Calculations on Cu$_{8}$Mo$_{3}$O$_{20}$S in Pm with HSE yield a largest site-resolved magnetic moment of 0.75 μ_B, a spontaneous magnetization of 0.11 T and an energetic preference for ferromagnetism over the lowest-lying alternative ordering of -5 meV per magnetic atom. Calculations on Fe$_{2}$Mn$_{5}$H$_{13}$ in P$\bar{1}$ with r²SCAN yield a largest site-resolved magnetic moment of 3.69 μ_B, a spontaneous magnetization of 0.00 T, a magnitude of the spin polarization at the Fermi level of 0.00 % and an energetic preference for ferromagnetism over the lowest-lying alternative ordering of -167 meV per magnetic atom. With r²SCAN, we obtain for RuCoSi$_{2}$ in P2$_{1}$ (remark: the magnetic order is undecided) a largest site-resolved magnetic moment of 1.05 μ_B, a spontaneous magnetization of 0.00 T and an energetic preference for ferromagnetism over the lowest-lying alternative ordering of -1 meV per magnetic atom. With r2SCAN+U, we obtain for Cr$_{2}$GeO$_{5}$ in P2$_{1}$/c a largest site-resolved magnetic moment of 2.42 μ_B and an energetic preference for ferromagnetism over the lowest-lying alternative ordering of -27 meV per magnetic atom. Calculations on Ga$_{2}$PdCo$_{2}$ in Immm with r²SCAN yield a largest site-resolved magnetic moment of 1.67 μ_B, a spontaneous magnetization of 0.57 T and a magnitude of the spin polarization at the Fermi level of 24 %. Calculations on Ni$_{3}$GeS$_{5}$ in P2$_{1}$/m with r2SCAN+rVV10 yield a largest site-resolved magnetic moment of 1.19 μ_B, a spontaneous magnetization of 0.00 T and a magnitude of the spin polarization at the Fermi level of 0.00 %. Calculations on ZnCeGe$_{2}$ in I4/mmm with r²SCAN yield a largest site-resolved magnetic moment of 0.68 μ_B, a spontaneous magnetization of 0.00 T, a magnitude of the spin polarization at the Fermi level of 0.00 % and an energetic preference for ferromagnetism over the lowest-lying alternative ordering of -14 meV per magnetic atom. With r²SCAN, we obtain for Ta$_{2}$OF$_{4}$ in Im$\bar{3}$m a largest site-resolved magnetic moment of 0.13 μ_B, a spontaneous magnetization of 0.08 T and a magnitude of the spin polarization at the Fermi level of 62 %. Calculations on ZnCu$_{3}$O$_{4}$ in P$\bar{4}$m2 with r²SCAN yield a largest site-resolved magnetic moment of 0.61 μ_B, a spontaneous magnetization of 0.00 T and an energetic preference for ferromagnetism over the lowest-lying alternative ordering of -41 meV per magnetic atom. Calculations on Fe$_{2}$SBr$_{2}$ in Cmc2$_{1}$ with r2SCAN+rVV10 yield a largest site-resolved magnetic moment of 3.34 μ_B, a spontaneous magnetization of 0.00 T and an energetic preference for ferromagnetism over the lowest-lying alternative ordering of -78 meV per magnetic atom. With r2SCAN+U, we obtain for Fe$_{2}$Co$_{3}$Ba$_{3}$O$_{12}$ in Ia$\bar{3}$d a largest site-resolved magnetic moment of 3.90 μ_B, a spontaneous magnetization of 0.21 T and an energetic preference for ferromagnetism over the lowest-lying alternative ordering of -320 meV per magnetic atom. Calculations on GdCuO2 in R-3m with r2SCAN+U yield a largest site-resolved magnetic moment of 6.86 μ_B, a spontaneous magnetization of 0.00 T and an energetic preference for ferromagnetism over the lowest-lying alternative ordering of -4 meV per magnetic atom. With r²SCAN, we obtain for FeNi$_{4}$S$_{4}$ in I$\bar{4}$2m a largest site-resolved magnetic moment of 2.54 μ_B, a spontaneous magnetization of 0.01 T, a magnitude of the spin polarization at the Fermi level of 68 % and an energetic preference for ferromagnetism over the lowest-lying alternative ordering of 29 meV per magnetic atom. Calculations on Fe4CoAlSi4 in R3m with GGA-PBEsol (remark: the magnetic order is undecided) yield a largest site-resolved magnetic moment of 0.07 μ_B, a spontaneous magnetization of 0.02 T, a magnitude of the spin polarization at the Fermi level of 29 % and an energetic preference for ferromagnetism over the lowest-lying alternative ordering of 0.0 meV per magnetic atom. With r2SCAN+rVV10, we obtain for InMoO4(O2) in P21/m a largest site-resolved magnetic moment of 0.56 μ_B, a spontaneous magnetization of 0.00 T and an energetic preference for ferromagnetism over the lowest-lying alternative ordering of -8 meV per magnetic atom. With r2SCAN+U, we obtain for SrLa2MnO6 in P21/m a largest site-resolved magnetic moment of 2.61 μ_B, a spontaneous magnetization of 0.00 T and an energetic preference for ferromagnetism over the lowest-lying alternative ordering of -17 meV per magnetic atom. Calculations on Mn2Ir5AlB2 in P4/mbm with r²SCAN yield a largest site-resolved magnetic moment of 4.02 μ_B, a spontaneous magnetization of 0.00 T, a magnitude of the spin polarization at the Fermi level of 0.00 % and an energetic preference for ferromagnetism over the lowest-lying alternative ordering of -136 meV per magnetic atom. Calculations on Pd$_{3}$Mn$_{2}$Mg in Pmmm with r²SCAN yield a largest site-resolved magnetic moment of 4.14 μ_B, a spontaneous magnetization of 0.00 T, a magnitude of the spin polarization at the Fermi level of 0.00 % and an energetic preference for ferromagnetism over the lowest-lying alternative ordering of -103 meV per magnetic atom. With r2SCAN+rVV10, we obtain for MoCoNiS$_{4}$ in P3m1 a largest site-resolved magnetic moment of 1.59 μ_B, a spontaneous magnetization of 0.00 T and a magnitude of the spin polarization at the Fermi level of 0.00 %. With r2SCAN+rVV10, we obtain for VGaI$_{2}$Br in Cmcm (remark: the magnetic order is undecided) a largest site-resolved magnetic moment of 2.59 μ_B, a spontaneous magnetization of 0.23 T and an energetic preference for ferromagnetism over the lowest-lying alternative ordering of 1 meV per magnetic atom. With r2SCAN+U, we obtain for ReMnF$_{6}$ in R$\bar{3}$ a largest site-resolved magnetic moment of 4.26 μ_B, a spontaneous magnetization of 0.21 T and an energetic preference for ferromagnetism over the lowest-lying alternative ordering of 11.9 meV per magnetic atom. Calculations on thallium iron oxide (TlFeO2) in P21 with r2SCAN+rVV10 yield a largest site-resolved magnetic moment of 3.51 μ_B, a spontaneous magnetization of 0.00 T and an energetic preference for ferromagnetism over the lowest-lying alternative ordering of -389 meV per magnetic atom. With r2SCAN+rVV10, we obtain for Bi$_{2}$FeW in P$\bar{3}$m1 (remark: the magnetic order is undecided) a largest site-resolved magnetic moment of 2.97 μ_B, a spontaneous magnetization of 0.32 T, a magnitude of the spin polarization at the Fermi level of 28 % and an energetic preference for ferromagnetism over the lowest-lying alternative ordering of 0.0 meV per magnetic atom. With r2SCAN+rVV10, we obtain for MoVS$_{4}$F in P1 (remark: the magnetic order is undecided) a largest site-resolved magnetic moment of 1.65 μ_B, a spontaneous magnetization of 0.11 T, a magnitude of the spin polarization at the Fermi level of 17 % and an energetic preference for ferromagnetism over the lowest-lying alternative ordering of 0.0 meV per magnetic atom. Calculations on manganese(IV) oxide in P$\bar{3}$1m with r2SCAN+U yield a largest site-resolved magnetic moment of 2.58 μ_B, a spontaneous magnetization of 0.00 T and an energetic preference for ferromagnetism over the lowest-lying alternative ordering of -29 meV per magnetic atom. Experimentally, MnO2 (P42/mnm) has an ordered moment of 2.34 μB (for Mn). Calculations on Mn$_{4}$KAs$_{3}$ in P4/mmm with r2SCAN+rVV10 yield a largest site-resolved magnetic moment of 3.93 μ_B, a spontaneous magnetization of 0.00 T and an energetic preference for ferromagnetism over the lowest-lying alternative ordering of -387.8 meV per magnetic atom. Calculations on Pt3RhO5 in Pnma with r²SCAN yield a largest site-resolved magnetic moment of 0.32 μ_B, a spontaneous magnetization of 0.00 T, a magnitude of the spin polarization at the Fermi level of 0.00 % and an energetic preference for ferromagnetism over the lowest-lying alternative ordering of -4 meV per magnetic atom. With r²SCAN, we obtain for B2 ZnMn a largest site-resolved magnetic moment of 3.82 μ_B, a spontaneous magnetization of 0.00 T, a magnitude of the spin polarization at the Fermi level of 0.00 % and an energetic preference for ferromagnetism over the lowest-lying alternative ordering of -27 meV per magnetic atom. Experiment gives Mn0.50Zn0.50 (alloy, β1, CsCl type, Pm-3m) an ordered moment of 3.4 μB (for Mn, canted, total Mn moment, neutron diffraction). Calculations on Mo$_{2}$TiTe$_{4}$ in P$\bar{1}$ with r2SCAN+rVV10 (remark: the magnetic order is undecided) yield a largest site-resolved magnetic moment of 1.36 μ_B, a spontaneous magnetization of 0.00 T and an energetic preference for ferromagnetism over the lowest-lying alternative ordering of -2.5 meV per magnetic atom. Calculations on In$_{3}$ZnCo$_{2}$Sc$_{3}$ in P$\bar{6}$2m with r²SCAN yield a largest site-resolved magnetic moment of 1.54 μ_B, a spontaneous magnetization of 0.00 T, a magnitude of the spin polarization at the Fermi level of 0.00 % and an energetic preference for ferromagnetism over the lowest-lying alternative ordering of -10 meV per magnetic atom. With r2SCAN+rVV10, we obtain for K2Cr3Te6 in C2/m (remark: the magnetic order is undecided) a largest site-resolved magnetic moment of 3.12 μ_B, a spontaneous magnetization of 0.30 T, a magnitude of the spin polarization at the Fermi level of 36 % and an energetic preference for ferromagnetism over the lowest-lying alternative ordering of 1 meV per magnetic atom. Calculations on Ga$_{3}$Cr$_{6}$CN$_{2}$ in P6$_{3}$22 with r²SCAN (remark: the magnetic order is undecided) yield a largest site-resolved magnetic moment of 2.31 μ_B, a spontaneous magnetization of 0.00 T, a magnitude of the spin polarization at the Fermi level of 0.00 % and an energetic preference for ferromagnetism over the lowest-lying alternative ordering of -135 meV per magnetic atom.